First-principles data

InGa3Sb4 (P-43m, no. 215) was studied in DFT (PBEsol) (remark: doubtful: the k-mesh, or the interpolation on it, may be too coarse), where its shear modulus (VRH average) equals 16.74 GPa, its E_VRH equals 45.09 GPa, its Poisson's ratio νH in the Hill approximation equals 0.347, its estimated Vickers hardness (empirical correlation) equals 2.528 GPa, its polycrystalline longitudinal sound velocity equals 3.569 km s⁻¹ and its transverse wave speed cT in a polycrystalline solid equals 1.729 km s⁻¹.
Within r2SCAN meta-GGA, CsCl-type CoAl is found to have a phonon resistivity ρph perpendicular to c at T = 300 K of 3.474 μΩ-cm, a phonon-limited resistivity along the c axis at 300 K of 3.470 μΩ-cm, an electron-phonon coupling parameter of 0.056 and a mean free path of electrons at 300 K of 86.05 nm. When it is measured, the resistivity is 14 μΩ cm (295 K) and the resistivity is 16.6 μΩ cm.